DFT results

In experiments on unstrained Sr2CuWO6 (I4/m), the volume is 12.32 Å³/atom (diffraction). double perovskite strontium copper tungstate ((100) in-plane biaxial strain of -0.75%) was studied in DFT-PBEsol, where its volume equals 12.2 A^3/atom.
Within r2SCAN+rVV10, RbTlBr4 [Pnna, #52] is found to have a volume of 37.0 A^3/atom.
Within PET-OMat-S (machine-learned potential), Nb3W2Mo3 [Immm, #71] ((001) in-plane biaxial strain of -2%) is found to have a volume of 16.4 A^3/atom.
Within DFT-HSE06, Va_{Sn} in a-SnO (atomic ratio Sn:O = 33.3:66.7) (site average) (remark: this method missed its lab check; a learned potential made the glass; only 2 of 6 sites gave a value) is found to have a vertical defect level above Ev, charge state -3 to -2 of 0.60 eV and an unrelaxed charge transition level, energy below E_CBM, -3 → -2 in the -3 geometry of 1.78 eV.